Computed values

According to HISS, CdHgS2 (space group R3m) has a volume per atom of 25.2 Å³/atom.
According to DFT-r2SCAN, CoMg2Si2 (space group C2/m) has a free-carrier plasma frequency of 3.98 eV, a root-mean-square Fermi velocity of 5.49 ×10⁵ m/s, an interconnect figure of merit ρλ of 18.0 ×10⁻¹⁶ Ω m², an ωp,min of 3.08 eV, a largest principal plasma frequency of 4.91 eV and an electrical resistivity times electron mean free path (ρ·λ) for transport along the best axis of 12.2 ×10⁻¹⁶ Ω m².
According to DFT-r2SCAN, the (01-12) surface of Sr7O(AsO4)4 (space group R-3m) has a surface ionization energy of 7.07 eV.
According to HSEsol, Ba4Cl5Sb (space group Immm) (remark: without LO-TO splitting) has a highest Γ-point phonon frequency of 181 cm^-1.
At the rVV10 level, Zr3Te5Se (space group R3) (on the lattice of Pt3Te5Se) shows a min. optical phonon freq. at Γ (imag. as negative) of 40.55 cm^-1.
According to DFT-r2SCAN, AsCd2P3Si2 (space group C2) has an elastic stiffness constant C44 of 51.1 GPa, an elastic stiffness constant C55 of 33.7 GPa, an elastic stiffness constant C66 of 54.6 GPa, an elastic stiffness constant C15 of -18.2 GPa, an elastic stiffness constant C25 of 3.2 GPa and an elastic stiffness constant C35 of 10.1 GPa.
At the PET-OMat-S+D3(BJ) (machine-learned potential) level, As3B5PSb (space group R3m) (remark: without LO-TO splitting) shows a highest Γ-point phonon frequency of 770 cm^-1.
In experiments on Ne (Fm-3m), the exciton binding is 4.22 eV (by optical transmission, on a film). According to HSE06+BSE, neon (Ne) (space group Fm-3m) has an Eb^exc of the direct-exciton ground state of 3.974 eV, an E_opt (first bright exciton) of 10.68 eV and a BSE refractive index at 589 nm of 1.160.
At the DFT-r2SCAN level, MgAl2(PO4)2(OH)2·8H2O (space group P-1) shows a Pugh's ratio B/G of 1.69, a longitudinal sound velocity vL of 7.10 km s⁻¹, a shear wave velocity of 4.08 km s⁻¹, a vm of 4.53 km s⁻¹, a Debye temperature θD of 674 K and a minimum lattice contribution to the thermal conductivity of 2.1 W/(m·K).
According to DFT-r2SCAN, GaNiV (space group P-62m) has an E_f of -0.28 eV/atom.
At the r²SCAN+rVV10 level, RbInTe2 (space group I4/mcm) (at 300 K) shows a median group velocity of heat-carrying phonons along the direction of highest thermal conductivity of 1.1 km s⁻¹ and a median τ of heat-carrying phonons along the κ_max direction of 12 ps.
According to DFT-r2SCAN, MgNb5O8 (space group P4/m) has an ε″ (interband, 3 eV) of 6.7 and an ε″ (interband, 5 eV) of 7.9.
At the DFT-r2SCAN level, the (110) surface of cubic SrHfO3 (space group Pm-3m) (ending in half a plane of O over SrHfO) shows an outward relaxation of surface O atoms relative to the slab center of -0.58 Å.
At the DFT-r2SCAN level, RbLiZrS3 (space group P21/m) shows a b-axis electron effective mass of 0.42 m_0 and an electron m* (∥ a) of 3.4 m_0.
According to DFT-r2SCAN, IrMoV14 (space group P4/mmm) (remark: metallic, and in good metals electrons carry most of the heat) has a longitudinal sound velocity vL of 5.82 km s⁻¹, a shear wave velocity of 2.45 km s⁻¹, a vm of 2.77 km s⁻¹, a Debye temperature θD of 348 K and a minimum lattice contribution to the thermal conductivity of 1.1 W/(m·K).
According to DFT-r2SCAN, RhScTi (space group P4/nmm) has a volume per atom of 17.1 Å³/atom.
At the DFT-r2SCAN level, Ca2RhZn2 (space group Immm) shows a mean atoms-in-molecules (AIM) charge on Ca of 1.33 e, a mean atoms-in-molecules (AIM) charge on Rh of -1.58 e and a mean atoms-in-molecules (AIM) charge on Zn of -0.54 e.
At the DFT-r2SCAN level, a dilute Rh solute in Pd3Te2 (space group Cmcm) (remark: it replaces Pd) shows an enthalpy of dissolution per solute atom at saturation of 0.40 eV and a volume change ΔV of -2.7 Å³ per solute atom.
At the rVV10 level, MoSe3TeW (space group Pm) shows an E_f of -0.40 eV/atom.
At the r²SCAN+rVV10 level, Rb2Rh3Se4 (space group Fmmm) shows an electric field gradient (EFG) Vzz at rubidium nuclei of -2.41 ×10²¹ V/m², a η of the EFG at Rb of 0.64, a Rb quadrupolar coupling constant CQ (absolute value) of 7.78 MHz, a highest Rb NQR frequency of 4.15 MHz, an electric field gradient (EFG) Vzz at selenium nuclei of -8.30 ×10²¹ V/m² and a η of the EFG at Se of 0.08.
At the r²SCAN+rVV10 level, C14H16N2O4 (space group Pc) shows a me* of 5.70 m_0.
According to DFT-r2SCAN, AlCa4Zn3 (space group R-3m) has an unscreened Drude plasma frequency ħω_p of 5.73 eV, a minimum Drude plasma frequency over polarization directions of 5.64 eV, a lowest plasmon energy of 11.64 eV, a plasmonic figure of merit −ε′/ε″ at 633 nm of 0.13, a fraction of incident sunlight absorbed by an opaque specimen of 33 % and a T_vis of a 10 nm film of 32 %.
According to DFT-PBEsol, As3RbZn4 (space group P4/mmm) (+1% biaxial strain in the (001) plane, other dimensions held) (remark: doubtful: differences from other cells or methods may come from unequal k-meshes, smearings or other settings) has a min. optical phonon freq. at Γ (imag. as negative) of 19.73 cm^-1.
At the r²SCAN+rVV10 shifted to the HSE06 gap level, C8H12FeKN8 (space group C2/c) shows a threshold energy for direct absorption of 1 per micrometer of 3.18 eV, a computed blueshift of the absorption onset from the bandgap of 0.10 eV, a threshold energy for direct absorption of 10 per micrometer of 4.71 eV, an α_direct at λ = 589 nm of 0.00 per μm and an ideal solar cell efficiency for a 0.5 μm thick absorber with direct absorption only of 0.6 %.